DFT results

Cd4S3Te (#6) by vdW-DF3-opt2 -> cell volume per atom 27.7 Å³ per atom
K2Li4SbAs (#25) by hybrid DFT (HSE06) -> cell volume per atom 25.4 Å³ per atom
MgCoGa (#74) by DFT (r2SCAN) -> cell volume per atom 14.6 Å³ per atom
Ni3Ag (#25) by EAM (force field) -> cell volume per atom 12.9 Å³ per atom
SrAgBr6 (#2) by r²SCAN+rVV10 -> cell volume per atom 33.6 Å³ per atom
MnCo4Zn2 (#65) by DFT (r2SCAN) -> cell volume per atom 12.5 Å³ per atom
Ga5AlP4Sb2 (#25), biaxially strained by +1.5% in the (001) plane by MACE-MPA-0 (machine-learned potential) -> cell volume per atom 23.8 Å³ per atom
AlBN2 (#160), at a pressure of 10 GPa by DFT (r2SCAN) -> cell volume per atom 7.9 Å³ per atom
PtAu3Cu2Al10 (Amm2) by DFT (r2SCAN) -> cell volume per atom 15.5 Å³ per atom
AgScPuS4 (#74) by DFT (r2SCAN) -> cell volume per atom 23.6 Å³ per atom
Na3Ba3As2Bi (#189), at a pressure of 3 GPa by DFT-LDA -> cell volume per atom 28.1 Å³ per atom
InGaB2N4 (#38), uniaxial strain ε = +2.4% along [010] by DFT (PBEsol) -> cell volume per atom 9.3 Å³ per atom
KTlSeO3 (#164) by DFT (r2SCAN) -> cell volume per atom 19.5 Å³ per atom
Zr3TiSe (Pm-3m) by DFT (PBEsol) -> cell volume per atom 23.7 Å³ per atom
B4Al3Sb4As3 (#160) by DFT (PBEsol) -> cell volume per atom 20.0 Å³ per atom
Cu2NpIrO8 (#65) by DFT (r2SCAN) -> cell volume per atom 11.0 Å³ per atom
cubic perovskite PbSnO3 (#221) by MACE-MPA-0 (machine-learned potential) -> cell volume per atom 14.0 Å³ per atom; vs experiment: PbSnO3 (Fd-3m): volume 15.39 Å³/atom (diffraction)
MgSnTe2 (#166), at a pressure of 2 GPa by SOGGA -> cell volume per atom 27.1 Å³ per atom
Ra2ScO3Cl (#129) by DFT (r2SCAN) -> cell volume per atom 20.0 Å³ per atom
Sc2MgTi (#123) by DFT (r2SCAN) -> cell volume per atom 22.4 Å³ per atom
Sr2OTe (#129) by TM -> cell volume per atom 26.9 Å³ per atom
CoGe2 (#12) by DFT (r2SCAN) -> cell volume per atom 14.3 Å³ per atom
Bi4GeSe4 (#164) by r²SCAN+D4 -> cell volume per atom 29.2 Å³ per atom
AcInPuO6 (#163) by DFT (r2SCAN) -> cell volume per atom 16.1 Å³ per atom